DFT results

Q: What does PET-OMAD-S (machine-learned potential) give for the KRhTe2 (10-10) surface in #164 (14.1 Å thick)?
A: The surface energy per unit area is 0.4 J/m2.

Q: What does r2SCAN meta-GGA give for the 237Np Mössbauer spectrum of NpPS in Cm?
A: The average Mössbauer isomer shift (IS) referenced to NpAl2 is 20 mm/s.

Q: What does r2SCAN+rVV10 give for C8H20N6O4S2 in #2?
A: The elastic stiffness constant C45 is 1.8 GPa, the elastic stiffness constant C46 is 0.1 GPa and the elastic stiffness constant C56 is 1.0 GPa.

Task: estimate the r2SCAN meta-GGA result for double perovskite Ca2ScNbO6.
Answer: root-mean-square displacement of Ca along one axis at 0 K 0.049 Å, root-mean-square displacement of Sc along one axis at 0 K 0.040 Å, root-mean-square displacement of Nb along one axis at 0 K 0.031 Å and root-mean-square displacement of O along one axis at 0 K 0.057 Å

Q: What does EAM (force field) give for Ag3Pt2Cu3 in #12?
A: The isotropic shear modulus μ (Hill approximation) is 48.48 GPa, the Hill-averaged Young's modulus is 130.6 GPa, the highest Γ-point phonon frequency of the simulation cell is 233.7 cm-1, the mixing energy relative to Pt5Cu3 and Ag5Cu3 in the R-3m structure is 173.3 meV atom⁻¹, the Poisson's ratio νH in the Hill approximation is 0.347 and the longitudinal wave velocity of the polycrystalline aggregate is 3.978 km/s.

Task: estimate the r2SCAN meta-GGA result for ThO2 in Fm-3m (at 300 K).
Answer: lattice thermal conductivity 15 W/(m K), κL (isotopically pure) 15 W/(m K), lattice thermal conductivity at a grain size of 100 nm 11 W/(m K), phonon thermal diffusivity Dph 6.5 mm²/s, constant-volume heat capacity 2.33 MJ/(m³ K) and heat-capacity-weighted relative anharmonic linewidth (% of phonon frequency) 1.8
Experiment gives ThO2 (Fm-3m) a thermal conductivity of 14 W/(m K) (300 K).

Task: estimate the PET-OMat-S (machine-learned potential) result for Mn6Te5S in R3 (+0.8% uniaxial strain along [11-20]).
Answer: cell volume per atom 22 Å³ per atom

Task: estimate the r2SCAN meta-GGA result for Ti4WRu5 in #123.
Answer: avg. Im ε_inter for λ from 800 to 2500 nm 33

Task: estimate the r2SCAN meta-GGA result for NiAs-type TiSb in #194.
Answer: density 6.38 g/cm^3, decomposition energy (negative if stable) -54 meV atom⁻¹, energy of cohesion 4.16 eV per atom and DOS at the Fermi level 0.77 per eV per atom

Q: What does r2SCAN meta-GGA give for Hf9Mo4P in #194?
A: The nearest-neighbour bond length d(Hf–P) is 2.67 Å, the dNN(Mo–Mo) is 2.70 Å and the nearest-neighbour bond length d(Hf–Mo) is 2.87 Å.

Task: estimate the r2SCAN+rVV10 result for ZrSeF2 in Pnma.
Answer: density 4.86 g/cm^3, decomposition energy (negative if stable) 87 meV atom⁻¹ and energy of cohesion 5.67 eV per atom

Q: What does r2SCAN+rVV10 give for the Al-terminated Ta2AlC(0001)–TiN(001) interface?
A: The work of interfacial separation per unit area is 1.80 J/m2, the metal–substrate work of adhesion Wa (not exceeding 2σ_metal) is 1.80 J/m2, the wetting angle is 89 ° and the interface distance d_int is 2.20 Å.

Q: What does r2SCAN+rVV10 give for amorphous Al2O3-ZrO2-TiO2 (molar ratio 61.3:30.6:8.1) (remark: a learned potential made the glass)?
A: The Cahill minimum lattice thermal conductivity at 300 K is 1.3 W/(m K), the glass-limit thermal conductivity from Cahill's formula for T ≫ ΘD is 1.7 W/(m K), the longitudinal acoustic velocity is 7.37 km/s and the transverse sound velocity is 3.96 km/s.

Task: estimate the r2SCAN meta-GGA result for Ti2AuZn in #47.
Answer: electronic density of states at the Fermi level N(EF) 0.64 per eV per atom

Q: What does r2SCAN meta-GGA give for Y4TeSeS2 in P2/m?
A: The optical reflectivity R at 450 nm is 28 %, the optical reflectivity R at 550 nm is 50 %, the optical reflectivity R at 633 nm is 56 % and the optical reflectivity R at 650 nm is 57 %.

Q: What does r2SCAN+rVV10 give for K4AgAt3 in #65?
A: The E_hull is 83 meV atom⁻¹, the density is 4.12 g/cm^3 and the E_form (SOC) is -0.947 eV per atom.

Task: estimate the r2SCAN + spin-orbit coupling result for C14H6AgN7O3 in Cm.
Answer: intrinsic S(900 K) along the σ_max axis 420 uV/K, S (undoped, second-best conducting axis, 900 K) -908 uV/K and Seebeck coeff. (intrinsic, 3rd most conductive direction, 900 K) -970 uV/K

Q: What does r2SCAN meta-GGA give for SrNi2P2 in #139?
A: The bulk elastic modulus is 82 GPa.

Q: What does r2SCAN+D3(BJ) give for ZrSe3 in #11?
A: The average distance between Zr and its 8 nearest neighbours is 2.777 Å.

Q: What does r2SCAN meta-GGA give for MoCrRh2 in #139?
A: The number of 4d electrons per molybdenum atom in filled states is 5.1, the centre of gravity of the occupied Mo 4d states with respect to the Fermi energy is -2.83 eV, the number of 3d electrons per chromium atom in filled states is 4.9, the centre of gravity of the occupied Cr 3d states with respect to the Fermi energy is -2.00 eV, the number of 4d electrons per rhodium atom in filled states is 8.2 and the centre of gravity of the occupied Rh 4d states with respect to the Fermi energy is -3.13 eV.

Q: What does r2SCAN meta-GGA give for ordered Mg0.625Zn0.375 in #140?
A: The E_form is 0.0 eV per atom.

Task: estimate the r2SCAN meta-GGA result for the (10-10) surface of Ni3In2 in P63/mmc (9.0 Å film).
Answer: DOS within ~0.2 eV of EF 0.602 states/eV per atom

Task: estimate the r2SCAN+U result for MnInF3 in #221.
Answer: E_hull 60 meV atom⁻¹ and density 4.94 g/cm^3

Q: What does r2SCAN meta-GGA give for CaCuAuGa2 in #119?
A: The absorptive part of the interband relative permittivity at 0.5 eV is 52, the absorptive part of the interband relative permittivity at 0.75 eV is 27, the absorptive part of the interband relative permittivity at 1 eV is 27, the absorptive part of the interband relative permittivity at 1.25 eV is 16, the absorptive part of the interband relative permittivity at 1.5 eV is 12 and the absorptive part of the interband relative permittivity at 2 eV is 11.